- Ge₆Sn₂Se₇Te (Pm, monoclinic), +1.5% equibiaxial strain in (001): r2SCAN meta-GGA energy difference ΔE with respect to the unstrained lattice 2.923 meV per atom, average in-plane stress (tensile positive) 1.279 GPa
- LiCu₂Sn (P6₃/mmc, hexagonal): r2SCAN+rVV10 net spin moment 0.00 Bohr magnetons per atom
- Cu₂GaBS₄ (Pmn2₁, orthorhombic): HSE06 hybrid DFT theoretical minimum direct band gap 2.15 eV
- SrIn₂As₂ (P6₃/mmc, hexagonal): r2SCAN meta-GGA enthalpy of formation -0.81 eV per atom
- Mg₅As₂O₁₀ (P-1, triclinic): DFT (PBE) ρ 3.81 g cm⁻³, energy relative to competing phases 78 meV per atom, cohesive energy per atom 4.73 eV per atom
- beta1-Ni₃Si, uniaxial [111] strain of +1.6%, laterally clamped: GFN1-xTB (tight binding) wavenumber of the lowest-lying optical phonon at the Brillouin zone centre (negative if imaginary) -79.59 cm-1
- RaPt (P63/mmc): r2SCAN meta-GGA ρ 10.76 g cm⁻³, energy relative to competing phases -39 meV per atom, cohesive energy per atom 4.33 eV per atom, density of states at the Fermi energy 0.22 per eV per atom
- NaScIn₂F₆ (Fm-3m, cubic): r2SCAN meta-GGA ρ 4.34 g cm⁻³, cohesive energy per atom 4.52 eV per atom
- SnPt₂Se₆ (C2/m, monoclinic), nanosheet, 1-layer: PBE+D3(BJ) energy of cleavage 0.47 J m⁻²
- CsAu₃ (P6/mmm, hexagonal): r2SCAN meta-GGA smallest principal plasma frequency ħω_p 1.47 eV, planar-surface αs 62 %, plasmonic quality factor −ε1/ε2 at 555 nm 0.00, reflectivity R(λ = 555 nm) 36 %, reflectance difference between polarizations at 555 nm 35 points
- Li2NdTl (Fm-3m): r2SCAN meta-GGA incompressibility 44 GPa
- chalcopyrite AgGaSe₂, As_Se defect, on 1 of 16 sublattice sites: r2SCAN meta-GGA (remark: doubtful: it includes the strain energy of another functional's geometry) ΔE_sub 1.46 eV
- Ni₂GeF₈ (C2/m, monoclinic): r2SCAN+rVV10 largest atom-resolved magnetic moment 1.69 Bohr magnetons, saturation magnetisation μ_0M_s 0.00 T, magnetic energy difference ΔE = E_other − EFM (lowest-energy other order) -1 meV per magnetic atom
- Zr₂Sn₃Se₁₀ (C2/m, monoclinic): DFT-LDA D(E) averaged from about 0.4 eV below to about 0.4 eV above EF 0.226 states/eV per atom
- WC-type HfS: DFT (PBEsol) incompressibility 168 GPa
- Na₄Cu₂S₃ (C2/m, monoclinic): HSE06 hybrid DFT theoretical minimum direct band gap 2.57 eV
- Sr₂BiSbO₆ (P2₁/c, monoclinic): HSE06 hybrid DFT theoretical minimum direct band gap 4.02 eV, theoretical band gap with SOC 2.83 eV, ρ 6.83 g cm⁻³, energy relative to competing phases 19 meV per atom
- SrCaP (R3m, rhombohedral): DFT (PBEsol) ρ 2.38 g cm⁻³, density of states at the Fermi energy 0.59 per eV per atom
- NaLi₃Mn₄F₂₀ (I4₁/a, tetragonal): r2SCAN+rVV10 enthalpy of formation -2.81 eV per atom
- Mg2SSe (P-4m2): PET-OMat-S (machine-learned potential) cell volume per atom 25.0 Å³/atom
- Pb2SnBr2I4 (P3m1), neutral I vacancy (site 2 of 4), 36-atom cell: HSEsol theoretical largest energy gap near the Fermi level 1.546 eV, theoretical E_gap (HOMO-LUMO) 0.637 eV, M_tot per cell 1 Bohr magnetons, highest spin magnetic moment among all atomic sites 0.151 Bohr magnetons
- Rb2AgAsCl6 (Fm-3m): r2SCAN+rVV10 hole effective mass in the heaviest direction 0.39 m₀, splitting between the top two valence bands at the VBM 1.09 eV, smallest splitting between the lowest and next conduction bands near the conduction band minimum 2.11 eV, minimum VB1–VB2 splitting over states near the VBM 0.99 eV, largest effective mass of either carrier type along any direction 0.39 m₀, larger of the electron and hole density-of-states effective masses 1.04 m₀
- tetragonal Na₂ZnSnS₄: r2SCAN, of the electrons alone, at long wavelengths refractive index n 2.081, n_max − n_min 0.019
- Li₄Mg₂ON₂ (P3m1, trigonal): r2SCAN+rVV10 theoretical bandgap 1.51 eV
- BGaP₂ (R3m, rhombohedral): PW91 cell volume per atom 16.4 Å³/atom
- Cs2NaBiCl6 (Fm-3m): DFT (PBEsol) cell volume per atom 31.5 Å³/atom; vs experimental value: volume = 31.87 Å³/atom (298 K, diffraction)
- CsNaAg₂Te₂ (P-6m2, hexagonal): r2SCAN+rVV10 enthalpy of formation -0.66 eV per atom
- Pb₂Th₅O₁₂ (I4/mmm, tetragonal): r2SCAN, of the electrons alone, at long wavelengths n_max − n_min 0.026, refractive index n 2.215
- TiAu₂Al (Fm-3m, cubic): optB88-vdW D(E) averaged from about 0.2 eV below to about 0.2 eV above EF 0.565 states/eV per atom, Fermi-surface average of vF 4.171 10⁵ m/s
- YSb₃F₁₂ (Cm, monoclinic): r2SCAN+D3 ρ 4.66 g cm⁻³, energy relative to competing phases 50 meV per atom
- ThUO₂N₂ (R-3m, rhombohedral): r2SCAN+rVV10 cell volume per atom 13.5 Å³/atom
- LiScCu₂ (Fm-3m, cubic), wavelength: 633, thickness: 10: DFT (PBE) volume-normalized absorption cross-section of a small spherical particle in water, averaged over λ = 700–1350 nm 5.3 μm² per μm³, average interband ε2 from 800 to 2500 nm 19.2